DFT results

formula  space group  case  functional  remark  result  experiment
Rh$_{2}$GeSi  No. 11  -  DFT (r2SCAN)  metallic, and in good metals electrons carry most of the heat  bulk over shear modulus 2.32; longitudinal sound speed 5.77 km/s; transverse sound speed 3.02 km/s; mean sound speed 3.37 km/s; Debye temperature 413 K; minimum lattice thermal conductivity 1.1 W/(m K)  -
ZnAlSbTe  R3m  Zn vacancy  DD-RSH-CAM  further charges may be stable  transition level above valence band (-1/-2) 0.81 eV; transition level below conduction band (-1/-2) 1.47 eV  -
Bi$_{5}$Ir$_{2}$O$_{12}$  No. 12  -  DFT (r2SCAN)  -  density 9.79 g/cm³; energy above competing phases 47 meV/atom; cohesive energy 4.27 eV/atom; states at Fermi level 0.24 per eV per atom  -
PtAgCu$_{2}$  No. 139  -  EAM (force field)  -  volume 14 Å³ per atom  -
Sc$_{2}$CoPdC  No. 123  -  DFT (r2SCAN)  -  unscreened plasma energy of free electrons 3.74 eV; least unscreened plasma energy over polarisations 3.49 eV; lowest plasmon 8.89 eV; sunlight absorbed by an opaque piece 47 %; daylight through a 10 nm film 32 %; width of hyperbolic range 0.00 eV  -
defect chalcopyrite mercury gallium telluride  -  -  r²SCAN+rVV10  without LO-TO splitting  highest zone-center phonon 219 cm⁻¹  -
CaAgAsO$_{4}$  No. 82  -  DFT (r2SCAN)  -  nearest neighbours (As–O) 1.69 Å; nearest neighbours (Ca–O) 2.25 Å; nearest neighbours (Ag–O) 2.38 Å  -
Y3Sc2Al3  Immm  -  DFT (r2SCAN)  -  elastic constant (C11) 91.6 GPa; elastic constant (C12) 51.1 GPa; elastic constant (C13) 47.5 GPa; elastic constant (C22) 140 GPa; elastic constant (C23) 3.1 GPa; elastic constant (C33) 139 GPa  -
InSb$_{3}$S$_{6}$  No. 11  -  hybrid DFT (HSE06)  -  theoretical least direct gap 1.92 eV; theoretical band gap with spin-orbit coupling 1.73 eV; theoretical least direct gap with spin-orbit coupling 1.88 eV  -
Y$_{6}$Sb$_{3}$TeSe$_{2}$  No. 12  -  r²SCAN+rVV10  -  width of hyperbolic range 0.00 eV; mean interband ε2 from 800 to 2500 nm 3.5  -
C$_{12}$H$_{12}$Br$_{4}$CuN$_{2}$  No. 2  -  r²SCAN+rVV10  -  energy above hull 237 meV/atom; cohesive energy 4.60 eV/atom; density 2.49 g/cm³  -
monoclinic zirconia(110) with a chromium dioxide (100) overlayer  -  -  r²SCAN+rVV10 with HSE06 band edges  this method failed a lab check: a barrier's change between two metals on one substrate  electron barrier 3.63 eV; hole barrier 1.57 eV  -
Bi$_{2}$CuAlS$_{5}$  No. 36  -  DFT (r2SCAN)  -  energy above hull 100 meV/atom; cohesive energy 3.55 eV/atom; density 5.59 g/cm³; formation energy with spin-orbit coupling -0.508 eV/atom  -
C$_{20}$H$_{16}$Br$_{2}$  No. 2  (001) in-plane biaxial strain of -0.75%  HISS  -  theoretical smallest direct gap 4.675 eV  -
TiTa$_{2}$Si$_{2}$C$_{5}$  No. 156  -  HSEsol  -  lowest optical phonon at the zone centre (negative if imaginary) 52.81 cm⁻¹  -
AuGeAs  No. 5  missing As atom  DD-RSH-CAM  further charges may be stable  transition level above valence band (+1/0) 0.26 eV; transition level below conduction band (+1/0) 0.00 eV  -
Ti2AuN  Cmcm  -  DFT (r2SCAN)  -  colour CIELAB (L*) 78; colour CIELAB (a*) -2; colour CIELAB (b*) 2; colour CIELAB (C*) 3  -
Ag$_{3}$TaSe$_{2}$S$_{2}$  No. 35  -  r²SCAN+rVV10 and r²SCAN  -  elastic constant (C11) 36.5 GPa; elastic constant (C12) 25.9 GPa; elastic constant (C13) 10.4 GPa; elastic constant (C22) 41.0 GPa; elastic constant (C23) 11.6 GPa; elastic constant (C33) 52.6 GPa  -
CaIrGeSi$_{2}$  No. 107  -  DFT (r2SCAN)  -  unscreened plasma energy of free electrons 4.24 eV; least unscreened plasma energy over polarisations 4.04 eV; lowest plasmon 17.46 eV; plasmonic quality −ε1/ε2 at 633 nm 0.42; sunlight absorbed by an opaque piece 40 %; daylight through a 10 nm film 30 %  -
PbSn$_{2}$HgSe$_{4}$  No. 65  -  DFT (PBEsol)  -  density of states within about 0.2 eV of the Fermi level 0.168 states/eV per atom  -
Li$_{7}$TaMo$_{4}$Tc$_{3}$O$_{24}$  No. 146  -  r²SCAN+U  -  density 5.30 g/cm³  -
NaZn(SO$_{4}$)F  No. 15  negative charge carriers (e⁻)  HSE06 + SOC  -  highest power factor over relaxation time (300 K) 3.0 ×10¹⁰ W/(m K² s); highest power factor over relaxation time (600 K) 8.2 ×10¹⁰ W/(m K² s); highest power factor over relaxation time (900 K) 15 ×10¹⁰ W/(m K² s)  -
MgZr$_{2}$N  No. 166  (10$\bar{1}$1) facet, outermost layer Mg, subsurface Zr and, on the other side, outermost layer Zr, subsurface N  DFT (r2SCAN)  -  mean surface energy 1.73 J/m²; mean tensile surface stress averaged over directions 1.6 N/m  -
CoWTeO6  P21212  -  r²SCAN+U+rVV10  -  field gradient Vzz (Co) -6.10 ×10²¹ V/m²; field gradient's asymmetry (Co) 0.37; quadrupole coupling size (Co) 62.0 MHz; highest NQR line (Co) 13.1 MHz; field gradient Vzz (W) -21.3 ×10²¹ V/m²; field gradient's asymmetry (W) 0.78  -
Sr2MgSbAs  Cmc21  -  r²SCAN+rVV10  -  rms displacement along one axis at 0 K (Sr) 0.045 Å; rms displacement along one axis at 0 K (Mg) 0.060 Å; rms displacement along one axis at 0 K (Sb) 0.039 Å; rms displacement along one axis at 0 K (As) 0.045 Å  -
GdGa$_{3}$O$_{6}$  No. 146  -1.2% axial strain in the [0001] direction  DFT (r2SCAN)  -  volume 11 Å³ per atom  -
Ni$_{7}$Cu$_{2}$  No. 189  (10$\bar{1}$0) facet, thickness t = 11.7 Å  hybrid DFT (HSE06)  -  magnetic moment 0.7 μB per atom  -
InGa$_{2}$N$_{3}$  No. 119  -1.5% axial strain in the [001] direction  MACE-MPA-0 (machine-learned potential)  -  energy relative to the unstrained cell 1.067 meV/atom; uniaxial stress, positive in tension -1.695 GPa  -
PrAlO$_{3}$ (praseodymium aluminate)  No. 167  -  hybrid DFT (HSE06)  -  largest spin moment on one atom 1.917 μB  -
Li5Ni3Co2O10  P-1  -  r²SCAN+U  -  formation energy -1.5 eV per atom  -
EuSe$_{2}$ (europium diselenide)  No. 129  -  WC  -  magnetic moment 2.1 μB per atom  EuSe2 (tetragonal, I4/mcm): saturation moment per atom 2.333 μB (single crystal, in a saturating field, 2 K, isothermal magnetisation)
K3Cr(CO3)(PO4)  P21/m  -  r²SCAN+U  -  electron effective mass 2.00 electron masses  -